Computed values

Compound, Symmetry, Functional, Result, measured
silver copper sulfide (AgCuS), Cmcm, DFT (r2SCAN), calculated least direct gap 0.43 eV, "AgCuS (room-temperature orthorhombic (beta), Cmc21): band gap = 1.25 eV (powder, 300 K, diffuse reflectance)"
manganese chromium oxide (Mn₂CrO₆), P4₂/mnm, r2SCAN+U, calculated least direct gap 0.91 eV, -
gallium aluminum oxide (GaAlO₃), R3c, hybrid DFT (HSE06), calculated least direct gap 6.01 eV; density 5.33 g/cm³; energy above competing phases 20 meV/atom, "GaAlO3 (alloy, R-3c): band gap = 6.45 eV (film, XPS energy-loss onset)"
Li₂MgGeS₄, I4̄, hybrid DFT (HSE06), calculated least direct gap 4.17 eV, -
NaGeB3, Cmcm, DFT (r2SCAN), calculated least direct gap 0.76 eV, -
BiInO3, R-3, hybrid DFT (HSE06), calculated least direct gap 2.84 eV, -
rucklidgeite (PbBi2Te4), R-3m, hybrid DFT (HSE06), calculated least direct gap 0.79 eV, -
CrSi2N4, P63/mmc, hybrid DFT (HSE06), calculated least direct gap 0.94 eV, -
cobalt manganese fluoride (CoMn₂F₆), P2/m, r2SCAN+U, calculated least direct gap 3.32 eV, -
NaSCN, Pnma, hybrid DFT (HSE06), calculated least direct gap 5.44 eV, -
tungsten oxide (WO₃), I4₁md, hybrid DFT (HSE06), calculated least direct gap 4.56 eV, "WO3 (P21/c): smallest direct gap = 3.5 eV (direct optical gap, photoelectrochemical)"
chalcopyrite ZnSiSb₂, -, hybrid DFT (HSE06), calculated least direct gap 1.39 eV; calculated band gap with spin-orbit coupling 0.97 eV, -
calcium magnesium scandium oxide (CaMgSc₂O₅), Cmcm, DFT (PBE), calculated least direct gap 3.70 eV, -
Na2LiSe3, P1, hybrid DFT (HSE06), calculated least direct gap 1.55 eV; density 3.27 g/cm³; energy above competing phases 40 meV/atom, -
magnesium manganese arsenide (MgMn₂As₂), P4₂/nmc, r2SCAN+rVV10, calculated least direct gap 1.14 eV, -
BaMn2Bi2, I4/mmm, hybrid DFT (HSE06), calculated least direct gap 0.96 eV, -